DFT results

Q: What does r²SCAN with HSE06 band edges give for Tb vacancy in Tb3ONSe2 (C2/m) (site 4i at 0.19 0 0.68) (remark: 4f levels left out)?
A: The transition level above valence band (+3/+2) is 0.36 eV, the transition level below conduction band (+3/+2) is 2.57 eV, the transition level above valence band (+2/+1) is 0.39 eV, the transition level below conduction band (+2/+1) is 2.55 eV, the transition level above valence band (-2/-3) is 1.44 eV and the transition level below conduction band (-2/-3) is 1.49 eV.

Q: What does DFT-LDA give for monoclinic Ir7Al3 (C2/m, no. 12) (same cell size and shape as Pt7Al3)?
A: The density of states within about 0.2 eV of the Fermi level is 0.722 states/eV per atom.

Task: estimate the r²SCAN result for a neutral O vacancy defect in 6H-Ba3ZnSb2O9 (Wyckoff position 12k (0.17, 0.34, 0.58), O-rich limit).
Answer: unrelaxed formation energy 4.30 eV and change of net moment 0.0 μB

Task: estimate the r²SCAN+rVV10 result for FeNi3(111) with a Hf(0001) overlayer.
Answer: work of separation 4.81 J/m², shortest distance across 2.43 Å and contact potential -0.60 eV

Q: What does r²SCAN+rVV10 give for BaAgVTe3 (P21/m)?
A: The field gradient Vzz (V) is -4.87 ×10²¹ V/m², the field gradient's asymmetry (V) is 0.31, the quadrupole coupling size (V) is 6.13 MHz and the highest NQR line (V) is 1.30 MHz.

Q: What does r²SCAN give for triclinic In2Ga3Sn2 (P-1, no. 2)?
A: The plasma frequency is 5.88 eV, the rms Fermi velocity is 9.66 ×10⁵ m/s, the resistivity times mean free path is 14.9 ×10⁻¹⁶ Ω m², the lowest plasma frequency is 4.67 eV, the highest plasma frequency is 7.35 eV and the resistivity times mean free path along best axis is 10.4 ×10⁻¹⁶ Ω m².

Q: What does r²SCAN give for Ca6Al2N (I4/mmm)?
A: The magnetisation is 0.078 T and the spin polarisation at Fermi level is 16 %.

Task: estimate the HSE result for a (10-11)-oriented surface of hexagonal MnGe (P6/mmm, no. 191) (film thickness 10.8 Å).
Answer: calculated band gap 0.00 eV
When bulk MnGe (P213) is measured, the band gap is 0 eV (a metal, no gap).